Values from experiment

Researchers measured AlAs (zincblende, F-43m, Z = 4, 298 K) and found that its volume of the conventional unit cell is 178 Å³.
When Na4Al3Ge3BrO12 (P-43n, 46 atoms per cell, diffraction) is measured, the volume of the conventional unit cell is 752 Å³.
When SiOs (P213, Z = 4, powder diffraction) is measured, the volume of the conventional unit cell is 106 Å³.
Researchers measured U6Co (tetragonal U6Mn-type, I4/mcm, 28 atoms per cell) and found that its volume of the conventional unit cell is 559 Å³.
When N2 (β-N, P63/mmc, 4 atoms per cell) is measured, the volume of the conventional unit cell is 94 Å³.
When Zn4(BO2)6S (sodalite, I-43m, 46 atoms per cell, cubic) is measured, the volume of the conventional unit cell is 445 Å³.
Researchers measured FeH8C6N4O3 (P-1, 44 atoms per cell, 110 K, diffraction) and found that its volume of the conventional unit cell is 482 Å³.
Researchers measured CaHI (PbFCl type, P4/nmm, Z = 2) and found that its volume of the conventional unit cell is 148 Å³.
Researchers measured Na3WClO4 (P4/nmm, Z = 2, 293 K, diffraction) and found that its volume of the conventional unit cell is 303 Å³.
Researchers measured Hf9BMo4 (P63/mmc, 28 atoms per cell, diffraction) and found that its volume of the conventional unit cell is 540 Å³.
Researchers measured FeCr2O4 (Fd-3m, Z = 8, powder XRD) and found that its volume of the conventional unit cell is 591 Å³.
When Mg2Th (C15, Fd-3m, Z = 8, form stable at and above 800 C) is measured, the volume of the conventional unit cell is 629 Å³.